Computed values

compound  symmetry  case  functional  remark  result  measured
CuCoGaO4  #74  temperature: 600 K  r2SCAN+U  -  phonon thermal conductivity in the a direction inside one 100 nm grain 7.0 W/m·K; lattice thermal conductivity κL of an individual 100 nm crystallite along the b axis 7.4 W/m·K; κL ∥ c (within one 100 nm grain) 6.9 W/m·K  -
Rb2AgAs3Se6  #14  interstitial H, at the allowed chemical potentials that minimize its formation energy  r2SCAN+rVV10 with HSE06 band edges  -  defect formation energy E^f for a mid-gap Fermi level 1.36 eV  -
LaMg2In  #216  -  r²SCAN  -  real part ε1 of the complex permittivity for 633 nm light 1.1; ε2 at 633 nm 31  -
brownmillerite barium indium oxide  -  -  HSE  -  V/N 17.0 Å³ per atom  volume = 16.97 Å³/atom (diffraction)
Rb4ThMo4O16  #15  Th-on-Rb antisite defect, crystallographic site 8f, atomic coordinates (0.11, 0.25, 0.21)  HSE  -  (+2/+3) level relative to the valence band maximum 3.63 eV; (+2/+3) level's depth below the conduction band minimum 1.52 eV; (+1/+2) level relative to the valence band maximum 3.67 eV; (+1/+2) level's depth below the conduction band minimum 1.47 eV; (0/+1) level relative to the valence band maximum 4.29 eV; (0/+1) level's depth below the conduction band minimum 0.85 eV  -
CuSn3O4  #107  -  PBEsol+DMFT  -  max. long-lived d moment (PM state) 0.844 μ_B; maximum short-time (τ = 0) d-shell moment 0.941 μ_B  -
Ti3N2Cl2  R-3m  (0001) surface  r²SCAN  -  electron work function 4.23 eV  -
TaFePd6  P4/mmm  -  r²SCAN  -  Fermi-level DOS projected onto Ta 5d orbitals (per eV per Ta atom) 0.33; Fermi-level DOS projected onto Fe 3d orbitals (per eV per Fe atom) 1.71; Fermi-level DOS projected onto Pd 4d orbitals (per eV per Pd atom) 0.087  -
BeCd3Se2Te2  #25  -  GGA-PBEsol  doubtful  ε∞ (isotropic average) 8.242; orientationally averaged refractive index in the long-wavelength limit 2.871  -
trifluoramine (NF3)  #161  (01-18) surface plane  r2SCAN+rVV10  -  γ_surf 0.07 J/m²  -
SnP2O7  P21/c  -  r²SCAN  -  phonon cutoff frequency 1274 cm⁻¹; highest Γ-point LO phonon wavenumber 1274 cm⁻¹; mean vibrational frequency 525 cm⁻¹; first-moment Debye temperature 1007 K; largest phonon band gap 236 cm⁻¹; zero-point energy (ZPE) 97.7 meV per atom  -
Mg2MnSnO6  C2/m  -  r2SCAN+U+rVV10  -  mass density 4.84 g cm⁻³; formation energy ΔEcp relative to the most competing phases 80 meV per atom  -